optB88-vdW predicts that Ti2NbN3 [Immm] has a V/N of 10.1 A^3/atom.

OFR2 gives trigonal BeZnSe2 [P3m1, trigonal] (-4.5% uniaxial strain along [0001]) a V/N of 19.2 A^3/atom.

In experiments on TiSb2 (I4/mcm), the volume is 21.42 Å³/atom (293 K, diffraction). r2SCAN meta-GGA predicts that tetragonal titanium diantimonide (TiSb2) [I4/mcm, tetragonal] has a V/N of 21.7 A^3/atom.

HSE06 hybrid DFT gives tetragonal InGa2AlP4 [I-4, tetragonal] a V/N of 21.6 A^3/atom.

r2SCAN meta-GGA gives AgHg2GaSe4 [I-42m] a V/N of 27.2 A^3/atom.

HSE06 hybrid DFT predicts that triclinic RbVOBrCl3 [P1, triclinic] has a V/N of 30.5 A^3/atom.

r2SCAN meta-GGA gives Ca4Ag2Ga [R-3m] a V/N of 28.0 A^3/atom.

r2SCAN+rVV10 gives triclinic Cu5InSe4 [P1, triclinic] a V/N of 19.4 A^3/atom.

r2SCAN meta-GGA predicts that rhombohedral K2TlAlF6 [R-3, rhombohedral] has a V/N of 16.5 A^3/atom.

Experimentally, unstrained La2WO6 (Pmn21) has a volume of 15.04 Å³/atom (298 K, diffraction). DFT (PBEsol) predicts that α-La2WO6 (-1.5% biaxial strain in the (001) plane) has a V/N of 14.6 A^3/atom.

r2SCAN+rVV10 predicts that orthorhombic HgCd2BeTe4 [Pmc21, orthorhombic] has a V/N of 31.0 A^3/atom.

r2SCAN meta-GGA predicts that orthorhombic CuRhSnSe4 [Imma, orthorhombic] has a V/N of 21.7 A^3/atom.

r2SCAN meta-GGA gives La2Pt3AuSi4 [P-4m2] a V/N of 18.6 A^3/atom.

r2SCAN meta-GGA gives orthorhombic Sr3Au9Sn2 [Immm, orthorhombic] a V/N of 23.1 A^3/atom.

r2SCAN meta-GGA predicts that V4N [Pm-3m] (+0.5% biaxial strain in the (110) plane) has a V/N of 11.9 A^3/atom.

In the lab, VO2 (P21/c) shows a volume of 9.79 Å³/atom (diffraction). r2SCAN+rVV10 predicts that vanadium dioxide(M1) has a V/N of 9.7 A^3/atom.